Formula & Space group & System & observed & Theory & Calculated band gap [eV] \\
\hline
alpha-alane (AlH$_3$) & - & at 10 GPa & AlH3 (R-3c) at ambient pressure: optical gap = 3.72 eV (powder, UV-vis diffuse reflectance absorption edge) & GW (G0W0 from PBE) & 4.67 \\
Cl1 Na1 & - & - & band gap = 9.0 eV (approximate value) & HSE06@PBE & 6.47 \\
Ge1 Hf1 O8 Si1 Zr1 & I$\bar{4}$ & - & - & PBE & 4.05 \\
Be1 Fe2 O12 Te4 & I$\bar{4}$2d & - & - & r2SCAN+U & 3.05 \\
Ba3Fe4MoO12 & R3 & - & - & r2SCAN+U & 2.23 \\
Cs1 Li1 S4 Sc2 & R$\bar{3}$m & - & - & HSE06 & 2.50 \\
body-centered cubic As & - & - & As (amorphous): band gap = 1.18 eV (300 K) & r2SCAN+rVV10 & 0.00 \\
Bi1 F4 K1 & P4/mmm & - & - & r2SCAN+rVV10 & 4.06 \\
Mg2 Se1 Te4 Zn3 & R3m & - & - & HSE03 & 1.31 \\
LiV3O2N2 & P63/mmc & - & - & HSE06 & 0.00 \\
rock-salt CsF & - & - & band gap = 10.0 eV & evGW0 & 9.45 \\
O4 Sr3 & C2/m & - & - & r2SCAN & 3.78 \\
BiTaO4 & I41/a & - & BiTaO4 (phase not stated): band gap = 2.7 eV & r2SCANh & 4.52 \\
Mg3 N4 W1 & P$\bar{4}$3m & - & - & HSE06 & 3.85 \\
B1 Sc3 Sn1 & Pm$\bar{3}$m & on the lattice of Sc3BPb & - & PBEsol & 0.00 \\
graphite (C) & P6$_3$/mmc & +1.5% shear strain between [1-100] and [11-20] & unstrained C (graphite, P63/mmc): band gap = 0.0 eV (0 K) & r2SCAN+rVV10 & 0.00 \\
Ga1 H4 Rb1 & I4$_1$/amd & - & - & HSE06 & 5.49 \\
Lu1 O8 P2 Rb3 & P$\bar{3}$ & - & - & r2SCAN & 5.65 \\
Rh1 Sc1 Si2 & Pnma & - & - & r2SCAN & 0.00 \\
Ba1 Ge3 Pd1 & I4mm & - & - & r2SCAN & 0.00 \\
C1 P1 Ta3 & Cmcm & - & - & r2SCAN & 0.00 \\
LuScAg2Si2 & P-6m2 & - & - & r2SCAN & 0.00 \\
Tl3PS4 & I-43m & - & Tl3PS4 (Pnma): band gap = 2.0 eV (from S K emission and absorption edges, error 0.2 eV, X-ray emission and absorption) & HSE06 & 2.66 \\
Fe4 Lu1 P12 & Im$\bar{3}$ & - & - & r2SCAN & 0.00 \\